Cr3LiO6 [R3, no. 146]
functional: r²SCAN+U
average volume per atom: 9.3 A^3/atom

ordered Ba0.5Ca0.5RuO3 [Imm2, no. 44]
functional: MACE-MPA-0 (machine-learned potential)
average volume per atom: 12.7 A^3/atom

S13Sn3 [Cm, no. 8]
functional: DFT (r2SCAN)
heat of formation: -0.25 eV atom⁻¹

BCLi [P63/mmc, no. 194]
functional: DFT (r2SCAN)
heat of formation: -0.45 eV atom⁻¹

Th2OsTe [R-3m]
functional: DFT (PBE)
calculated band gap Eg: 0.00 eV

ordered K0.75Na0.25Br [Pm-3m, no. 221]
functional: PET-OMAD-S (machine-learned potential)
mixing enthalpy with respect to Fm-3m NaBr and Fm-3m KBr: 23.16 meV atom⁻¹

Hf3O8Th [P-42m, no. 111]
functional: r²SCAN with independent particles and HSE06's gap
νd: 49.0

AgBi2Na4Pb [Pm, no. 6]
functional: r²SCAN+rVV10
net magnetic moment μ: 0.00 μ_B/atom

Au2CsMg2 [I4/mmm, no. 139]
functional: DFT (PBE)
density: 6.07 g/cm³
formation energy ΔEcp relative to the most competing phases: 165 meV atom⁻¹
cohesive energy of the solid: 2.28 eV atom⁻¹
DOS at the Fermi level: 0.39 per eV per atom

zinc-blende BP
functional: PET-MAD-S 1.6 (machine-learned potential)
isotropic average of the lattice thermal conductivity tensor at 300 K: 452.7 W/(m K)
isotopically pure lattice thermal conductivity κ_pure at 300 K, averaged over x, y and z: 498.8 W/(m K)
experiment: thermal conductivity 4.6 W/(cm K) (zincblende)

P2Se6Sn2 [P21/c, no. 14]
functional: hybrid DFT (HSE06)
calculated minimum direct energy gap: 1.88 eV
experiment: band gap 1.73 eV (single crystal)

Au3C4KN4 [R-3m, no. 166]
functional: DFT (r2SCAN)
density: 5.05 g/cm³
formation energy ΔEcp relative to the most competing phases: 256 meV atom⁻¹
cohesive energy of the solid: 4.93 eV atom⁻¹

Cu2GdGe2 [I4/mmm, no. 139]
functional: r²SCAN+rVV10
density: 8.56 g/cm³
formation energy ΔEcp relative to the most competing phases: -73 meV atom⁻¹
cohesive energy of the solid: 4.70 eV atom⁻¹
DOS at the Fermi level: 0.23 per eV per atom

C2HfSi [P3m1, no. 156], +2% uniaxial strain along [1-100]
functional: DFT (PBEsol)
lowest ω_opt(Γ) (< 0 if imaginary): 163.5 cm^-1
isotropic average of the lattice thermal conductivity tensor at 300 K: 39.26 W/(m K)
lattice contribution to the thermal conductivity normal to the c axis at 300 K: 45.33 W/(m K)
isotopically pure lattice thermal conductivity κ_pure at 300 K, averaged over x, y and z: 40.15 W/(m K)

MgSc2SiO6 [P21/c]
functional: DFT (r2SCAN)
density: 4.20 g/cm³
formation energy ΔEcp relative to the most competing phases: 89 meV atom⁻¹
cohesive energy of the solid: 6.53 eV atom⁻¹

InBPAs [P3m1], (11-20) surface, 7.4 Å film
functional: revPBE
surface electron affinity: 3.84 eV

Co2Li3O11P3 [P1, no. 1]
functional: r²SCAN+U
density: 3.23 g/cm³

Ho5Ir3(0001) [P63/mcm, no. 193], another cut
functional: DFT (r2SCAN)
work function: 2.96 eV

As2BaCd2 [I4/mmm, no. 139]
functional: hybrid DFT (HSE06)
calculated minimum direct energy gap: 0.71 eV
experiment: As2BaCd2 (CaAl2Si2-type trigonal, P-3m1): band gap 0.4 eV (ceramic, four-probe electrical resistivity versus temperature)

IrLi3O4 [P-1, no. 2]
functional: DFT (PBE)
density: 6.37 g/cm³
cohesive energy of the solid: 4.56 eV atom⁻¹
DOS at the Fermi level: 0.28 per eV per atom

CaCu5-type SrCu5 [P6/mmm]
functional: DFT (LDA)
electronic DOS in a window of about ±0.2 eV centered on the Fermi energy: 0.489 states/eV per atom

F5KO2V2 [I4/mmm, no. 139]
functional: DFT (PBEsol)
frontier d-band width: 1.23 eV
maximum hopping amplitude t_max of the frontier d bands: 0.146 eV
number of dimensions spanned by the strong hopping paths: 2
variation in orbital energy among the frontier d orbitals: 0.00 eV

AgAsH4O4 [P2/m, no. 10]
functional: DFT (LDA)
hole effective mass (harmonic mean over directions): 1.372 m_0

fluorite-type PtAl2 [Fm-3m], +4.5% biaxial strain in the (110) plane, other dimensions held
functional: DFT (r2SCAN)
electronic DOS in a window of about ±0.2 eV centered on the Fermi energy: 0.397 states/eV per atom
⟨vF⟩: 9.982 10⁵ m/s
average of the two in-plane principal stresses (tension taken as positive): 11.28 GPa

ordered Mg0.5Zn0.5Se [Cm, no. 8]
functional: PET-OMAD-S (machine-learned potential)
Hill-averaged shear modulus GH: 18.43 GPa
Young's modulus E in the Hill approximation: 49.58 GPa
highest Γ-point phonon frequency of the simulation cell: 302.5 cm^-1
mixing enthalpy with respect to P63mc ZnSe and P63mc MgSe: 15.71 meV atom⁻¹
ν (Hill average): 0.345
longitudinal sound velocity vl (polycrystalline): 4.285 km s⁻¹

GaSb2VZr4 [I4/mcm, no. 140]
functional: DFT (PBE)
net magnetic moment μ: 0.00 μ_B/atom

BaCs2F4 [I-42d, no. 122]
functional: DFT (r2SCAN)
density: 5.22 g/cm³
formation energy ΔEcp relative to the most competing phases: 55 meV atom⁻¹
cohesive energy of the solid: 4.36 eV atom⁻¹

Cs2AgGaF6 [Fm-3m]
functional: hybrid DFT (HSE06)
calculated minimum direct energy gap: 4.86 eV

ordered Ga0.5Al0.5N [R3m, no. 160]
functional: PET-OMAD-S+D3(BJ) (machine-learned potential)
average volume per atom: 10.7 A^3/atom

NSc3Y [Pm-3m, no. 221]
functional: DFT (LDA)
average volume per atom: 18.6 A^3/atom

tetragonal HfO2, -2% biaxial strain in the (110) plane
functional: HSE06@PBE
calculated band gap Eg: 6.39 eV
experiment: unstrained HfO2 (phase not stated): band gap 5.8 eV (approximate)

rock-salt HfN [Fm-3m]
functional: DFT (PBE)
elastic constant C44: 118.0 GPa
ν (Hill average): 0.262
longitudinal sound velocity vl (polycrystalline): 5.968 km s⁻¹
polycrystalline transverse sound velocity: 3.387 km s⁻¹
ΘD (elastic): 492.3 K
experiment: C44 150 GPa (rock salt), Poisson's ratio 0.28 (sound velocity), Debye temperature 421 K (B1, calorimetric, computed per mole of metal atoms only, low-temperature specific heat)